Simulation summary

r2SCAN meta-GGA gives La8Al2Sn [Immm] a density of electronic states at εF of 1.10 per eV per atom.

r2SCAN meta-GGA gives Y3Cu [P4/mmm, #123] an Y 4d PDOS at EF (states/eV/Y atom) of 0.95 and a Cu 3d PDOS at EF (states/eV/Cu atom) of 0.15.

HSE06 hybrid DFT predicts that the (01-18) surface of MgHgTe2 [R3m] (ending in HgTe (out of MgHgTe2) over MgHgTe2, from the bulk band edges) has a surface electron affinity of 4.8 eV.

HSE06 hybrid DFT predicts that CaCo2SiGa [I4mm, #107] (on the lattice of CaCo2SiSb) (remark: without LO-TO splitting) has a highest Γ-point phonon frequency of 424 cm⁻¹.

r2SCAN meta-GGA predicts that Y5InGe2 [I4/mcm, #140] has a mass density of 5.48 g cm⁻³.

r2SCAN+rVV10 predicts that RbVSe2 [Fddd, #70] has a second-order elastic constant C44 of 5.2 GPa, a second-order elastic constant C55 of 5.2 GPa and a second-order elastic constant C66 of 11.4 GPa.

r2SCAN+rVV10 gives C4H8CuN4O8 [C2/c, #15] a net magnetic moment μ of 0.0 Bohr magnetons per atom.

r2SCAN meta-GGA gives HfPd14Zn [P4/mmm, #123] a mean Hf Bader volume of 11.9 Å³, a mean Pd Bader volume of 15.6 Å³ and a mean Zn Bader volume of 11.3 Å³.

r2SCAN+rVV10 predicts that Rb2MnGeS4 [Fddd, #70] has an average on-site plus induced spin moment μs per Mn of 5 Bohr magnetons.

r2SCAN meta-GGA predicts that Mn2C [Pnnm, #58] has a shear modulus of 81 GPa.

r2SCAN+D3(BJ) gives C5H3BrOS [P21/c] a cell volume per atom of 13 Å³ per atom. When C5H3BrOS (P21/c) is measured, the volume is 13.64 Å³/atom (100 K, diffraction).

r2SCAN meta-GGA gives ilmenite sodium bismuthate(V) [R-3, #148] a mass density of 6.49 g cm⁻³, an energy relative to competing phases of -20 meV atom⁻¹ and an E_coh per atom of 3.65 eV per atom. In the lab, it shows a density of 6.5 g/cm³ (given as relative density).

r2SCAN with HSE06 band edges predicts that antisite Rb on the Y sublattice (Rb_Y) in RbYO2 [R-3m, #166] (in the growth that favours it most) (remark: further charges may be stable) has an E_f(q = -1, EF = E_VBM) of 4.05 eV and an E_f(q = -2, EF = E_VBM) of 5.76 eV.

PBE0 predicts that an oxygen divacancy (V_O–V_O) in cubic scandium(III) oxide [Ia-3, #206] has an E_bind for (V_O–V_O)[+4] from V_O[+2] + V_O[+2] (positive means attraction) of -0.81 eV, an E_bind for (V_O–V_O)[+3] from V_O[+1] + V_O[+2] (positive means attraction) of -0.37 eV, an E_bind for (V_O–V_O)[+2] from V_O[+1] + V_O[+1] (positive means attraction) of -0.09 eV, an E_bind for (V_O–V_O)[+1] from V_O[0] + V_O[+1] (positive means attraction) of 0.36 eV, an E_bind for (V_O–V_O)[0] from V_O[0] + V_O[0] (positive means attraction) of 0.16 eV and an E_bind for (V_O–V_O)[−1] from V_O[−1] + V_O[0] (positive means attraction) of 0.36 eV.

r2SCAN meta-GGA predicts that SrBiBS4 [C2/m] (+2.4% biaxial strain in the (100) plane) has a d_max from B to its first coordination shell of 1.813 Å and an out-of-plane strain ε⊥ for the (100) orientation of -1.564 %.

r2SCAN meta-GGA gives YTaGa [P4/nmm, #129] an interband ε2 at 0.5 eV of 30, an interband ε2 at 0.75 eV of 27, an interband ε2 at 1 eV of 24, an interband ε2 at 1.25 eV of 24, an interband ε2 at 1.5 eV of 30 and an interband ε2 at 2 eV of 18.

r2SCAN+rVV10 predicts that rock-salt GdSb(100) on top of rhombohedral NaYS2(10-14) has a smallest cross-interface atomic separation of 2.95 Å and an interfacial dipole shift of 0.48 eV.

r2SCAN meta-GGA gives SrPd5 [P6/mmm, #191] an avg. Bader charge (Sr) of 1.44 e and an avg. Bader charge (Pd) of -0.29 e.

AMSET without the carriers' screening of phonons (r2SCAN's bands fitted to HSE06's, with spin-orbit coupling) predicts that Cu4GeO4 [P4_2/n, #86] has a POP share of the total hole scattering rate at 600 K (pure crystal) of 95 %, an AMSET p-type PF_best/PF_worst at 600 K and the optimal doping for the best axis of 1.1, a maximum p-type power factor along the best axis at 600 K from AMSET of 6.5 μW/(cm K²), a p-type conductivity at p = 10¹⁹ cm⁻³ and 600 K (AMSET) of 4 S/cm and a μp from AMSET at 600 K and 10¹⁹ holes/cm³ of 2 cm²/(V s).

r2SCAN meta-GGA predicts that the (1 0 1) facet of D022 VNi3 (outermost layer a half layer of Ni, subsurface Ni and V) has a mean of the two principal surface stresses (tension positive) of 2.6 N/m.

HSE06 hybrid DFT predicts that Na4Mg2Zn2SbAs3 [Fmm2, #42] has an average distance from Sb to its 8 nearest neighbors of 2.893 Å.

HSE06 hybrid DFT predicts that the C-C pair (C_O–C_O) in low quartz (silicon dioxide) (remark: C_O–C_O(-4) may not be converged; shallow levels aren't counted) has a lowest stable q of -4 e.

r2SCAN+rVV10 gives CsSbH2Cl8 [P-1, #2] a cell volume per atom of 25 Å³ per atom.

MS-PBEl gives a substitutional Ta impurity at the Hf site (Ta_Hf) in HfZrAsP [P-3m1, #164] (1 in 8) (remark: doubtful: it includes the strain energy of another functional's geometry) a substitution energy E_sub of 1.5 eV.

HSE06 + spin-orbit coupling gives hole transport in TlHg5Cl11 [C2/m, #12] a Seebeck coefficient at 300 K and a carrier concentration of 1e+18 cm⁻³ of 639 uV/K.

r2SCAN with spin-orbit coupling in second variation gives hexagonal FeGe [P6/mmm] an orbital magnetic moment of the most magnetic atom (r2SCAN) of 0.045 Bohr magnetons.

DD-RSH-CAM predicts that a substitutional Si impurity at the Bi site (Si_Bi) in SrBi2Al2O7 [R32, #155] (1 in 8) has a calculated largest energy gap near the Fermi level of 3.901 eV, a calculated ε(lowest unoccupied) − ε(highest occupied) of 3.901 eV, a net magnetic moment of the simulation cell (spin only) of 1 Bohr magnetons and a maximum local spin moment of 0.223 Bohr magnetons.

r2SCAN with hybrid band edges gives a-Sc0.8La0.2O1.5 on a GaN substrate (remark: a learned potential made the glass) a valence-edge offset (barrier for holes) of 1.078 eV.

r2SCAN meta-GGA gives the (001) surface of BaY2O4 [Pnma] (ending in O over O and Ba, from the bulk band edges) a surface electron affinity of 1.2 eV.

r2SCAN+U gives TlPu2I6 [P-31m, #162] a local magnetic moment on Pu of 5.31 Bohr magnetons and a local magnetic moment on I of -0.04 Bohr magnetons.

r2SCAN meta-GGA gives non-crystalline SnGeSe (atomic ratio Sn:Ge:Se = 12:21:67) (remark: a learned potential made the glass) a static k value of 10.174.

r2SCAN meta-GGA predicts that YOF [Pnma] has an average on-site harmonic force constant for yttrium of 228 N/m, an average on-site harmonic force constant for oxygen of 176 N/m and an average on-site harmonic force constant for fluorine of 109 N/m.